DFT results

With r²SCAN, we obtain for hexagonal LaPdSn (P-62m, No. 189) a spectral width of the hyperbolic region of 0.00 eV, a C*_ab of 3, a CIE 1976 lightness (L*) of 76.9, an a* (CIE 1976 L*a*b*) of 1, a CIE 1976 colour parameter b* of 3 and a minimum ħω_p over polarizations of 1.65 eV.
Calculations on Ca5VN5 (Pbcm) with r²SCAN yield a hydrostatic pressure coefficient of the energy gap of 14.9 meV/GPa, a theoretical derivative of the band gap with respect to ln V of -1.50 eV, a theoretical volume deformation potential of the minimum direct band gap of -2.27 eV and a bulk modulus of elasticity of 101 GPa.
With r²SCAN, we obtain for the (100) surface of zinc-blende CdS (F-43m) (ending in half a plane of Cd over S) a direction-averaged surface stress (tensile positive) of -0.2 N/m.
Calculations on monoclinic IrAg2Ga8 (C2/m, No. 12) with r²SCAN yield an EFG V_zz (Ag) of 6.17 ×10²¹ V/m² and an asymmetry parameter η of the Ag EFG tensor of 0.75.
Calculations on hole carriers in tetragonal Li4SrN2 (I4_1/amd, No. 141) with r2SCAN + spin-orbit coupling (remark: The undoped crystal's own electrons and holes change the coefficient by 10 μV/K or more up to 10¹⁸ per cm³ at 900 K, and the second set's often at heavier doping and lower temperature too. Those values hang on the gap, and on giving electrons and holes the same relaxation time. r2SCAN usually makes a gap too narrow. HSE06 gives these bands a gap of 1.83 eV) yield a max. power factor/τ (T = 300 K) of 8.1 ×10¹⁰ W/(m K² s), a max. power factor/τ (T = 600 K) of 14 ×10¹⁰ W/(m K² s) and a max. power factor/τ (T = 900 K) of 16 ×10¹⁰ W/(m K² s).
Calculations on hexagonal Ti2PtCuGa2 (P-6m2, No. 187) with r²SCAN (remark: metallic, and in good metals electrons carry most of the heat) yield a B/G ratio of 2.10, a P-wave velocity V_P of 5.23 km/s, a transverse elastic wave velocity v_t of 2.82 km/s, a Debye velocity of 3.15 km/s, a characteristic Debye temperature Θ of 381 K and a glass limit of κ_lat of 1.0 W m⁻¹ K⁻¹.
With rev-vdW-DF2, we obtain for Ca2ZnAl3 (R-3m) a density of states N(E) averaged over approximately E_F ± 0.2 eV of 0.525 states/eV per atom.
With r2SCAN+U, we obtain for SrNi2O4 (P21/m) a fractional change in magnetic moment per fractional change in volume of 0.85 and a bulk modulus of elasticity of 129 GPa.
With r²SCAN, we obtain for tetragonal CaYCu4Si4 (P4/mmm, No. 123) an unscreened free-electron (Drude) plasma energy of 5.00 eV, an unscreened plasma energy (minimum over polarisation directions) of 4.76 eV, a lowest bulk plasmon energy of 16.39 eV, an opaque-surface solar absorptance α_sol of 45 %, a visible light transmission (VLT) through a 10 nm film of 31 % and a spectral width of the hyperbolic regime of 0.00 eV.
Calculations on rhombohedral Cs2RbMg3H9 (R-3m, No. 166) with r²SCAN yield a mean clamped-ion dielectric constant of 3.292, an isotropically averaged refractive index n(λ → ∞) of 1.814 and an extraordinary minus ordinary refractive index of 0.009.
With r²SCAN, we obtain for tetragonal Hf2Zn (I4/mmm, No. 139) a Hf-5d N(E_F) per eV per Hf atom of 0.75 and a Zn-3d N(E_F) per eV per Zn atom of 0.015.
Calculations on O on As's site next to a vacancy of As in zinc-blende AlAs (F-43m) with r²SCAN (remark: the host may rearrange around O_As–v_As(+1); the host may rearrange around O_As–v_As(0); O_As–v_As can rearrange into a lower defect) yield an E(1+/0) - E_VBM of 0.69 eV.
With r2SCAN+rVV10, we obtain for monoclinic C13H24OS2 (P2_1, No. 4) an elastic tensor component C46 of 1.5 GPa.
With r2SCAN+rVV10, we obtain for RbHg2Cl5 (P21/m) a theoretical electronic band gap of 2.86 eV.
With r²SCAN, we obtain for an As-for-Ge substitution (As(Ge)) (4-fold site) in orthorhombic SrAu2Ge2 (Cmme, No. 67) (1 out of 12) (remark: doubtful) an energy of substitution of -0.11 eV.
Calculations on a Co-for-Li substitution (Co(Li)) in cubic Li3TlTiS4 (P-43m, No. 215) (in the growth environment that most promotes this defect) with r2SCAN+rVV10 with HSE06 band edges (remark: further charges may be stable) yield a ΔE_f(q = +4) with the Fermi energy at the VBM of -1.08 eV, a ΔE_f(q = +3) with the Fermi energy at the VBM of -0.52 eV, a ΔE_f(q = +2) with the Fermi energy at the VBM of -1.28 eV, a ΔE_f(q = +1) with the Fermi energy at the VBM of -1.44 eV, a ΔE_f(q = 0) with the Fermi energy at the VBM of 0.44 eV and a ΔE_f(q = -1) with the Fermi energy at the VBM of 3.85 eV.
Calculations on Ni5P6TeO24 (R3) with r2SCAN+U yield a maximum sphere-projected spin moment of 1.79 Bohr magnetons.
Calculations on monoclinic La6CoPd2 (P2_1/c, No. 14) with r²SCAN yield a G of 11.4 GPa, a Young's modulus E of 30.8 GPa, a lateral contraction ratio ν of 0.35, a calculated density of 6.69 g/cc, a bulk modulus of elasticity of 33.3 GPa and an elastic anisotropy (universal index) of 0.32.
With r2SCAN with HSE06 band edges, we obtain for a Sc vacancy defect (Vac(Sc)) in monoclinic YSc3O6 (P2_1/m, No. 11) (2e site (0.45, 0.25, 0.33)) (remark: further charges may be stable) a ZPL energy for electron capture by the -2 charge state of 2.93 eV, a reorganisation energy λ for electron capture by a centre of charge -2 of 1.12 eV, a ⟨ħω⟩ (e⁻ capture, initial q = -2) of 59 meV, a lower limit on the Huang–Rhys factor for electron capture by a center of charge -2 of 19.1, a classical nonradiative multiphonon (NMP) barrier for electron capture in charge state -2 of 0.73 eV and a PL peak position for radiative electron capture by the -2 charge state of 1.81 eV.
Calculations on MgCoGe2O6 (P-1) with r2SCAN+U yield an average on-site force constant of Mg of 155 N/m, an average on-site force constant of Co of 185 N/m, an average on-site force constant of Ge of 569 N/m and an average on-site force constant of O of 264 N/m.
With r2SCAN+rVV10 with HSE06 band edges, we obtain for I-42d AgAlS2(103) on I-42d CuInS2(103) (remark: not checked against measurements) a band offset VBM(AgAlS2) − VBM(CuInS2) of -0.93 eV and a band offset CBM(AgAlS2) − CBM(CuInS2) of 1.07 eV.
Calculations on CrTa4S8 (P63/mmc) with r²SCAN yield an average Cr Bader charge of 1.34 e, an average Ta Bader charge of 1.68 e and an average S Bader charge of -1.01 e.
Calculations on monoclinic LiScP2O7 (P2_1, No. 4) with r²SCAN yield a volume of 12.6 Å3/atom. As measured, it has a volume of 12.46 Å³/atom (diffraction).
Calculations on a defect pair of a N-for-O substitution and a N-for-O substitution (N(O)–N(O)) in monoclinic ZrO2 with HSE06 (remark: N_O–N_O(+6) may not be converged) yield a binding energy of the complex for (N(O)-N(O))⁶⁺ formed from N(O)²⁺ + N(O)⁴⁺ (positive means attraction) of 1.65 eV.
Calculations on TaNbRuCo3 (R3m) with PBEsol yield a volume of 12.9 Å3/atom.
With r²SCAN, we obtain for tetragonal MgMn2RuC (P4/mmm, No. 123) a real part of the dielectric constant at a wavelength of 633 nm of 2.7 and a dielectric loss factor ε″ at 633 nm wavelength of 15.
With r²SCAN, we obtain for double perovskite Ca3TeO6 an effective hole mass along a direction tilted 8° from the normal to the a–b plane of 2.9 m_e, a b-axis hole mass m_h,b of 6.3 m_e and a hole mass 8° off the a-axis of 8.1 m_e.
Calculations on monoclinic Pd2PtB (C2/c, No. 15) with r²SCAN yield a bulk elastic modulus of 204 GPa.
Calculations on the (0001) surface of hexagonal Zr5Al3C (P6_3/mcm, No. 193) with r²SCAN yield a WF of 3.46 eV.
With PET-OMAD-S (machine-learned potential), we obtain for orthorhombic MoP (Pnma, No. 62) a ΔE_f of -0.67 eV atom⁻¹.
Calculations on ScHf2N3 (P-3m1) with r²SCAN yield a surface energy of the most stable facet and termination of 1.64 J m-2 and a work function of the most stable termination of the lowest-energy surface of 1.93 eV.
Calculations on monoclinic NaUI4 (C2/m, No. 12) with r2SCAN+rVV10 yield a M_tot (monolayer) of 3 μB per formula unit, an interlayer d-spacing of the bulk of 7.02 angstrom and a shortest interatomic distance between layers of 4.24 angstrom.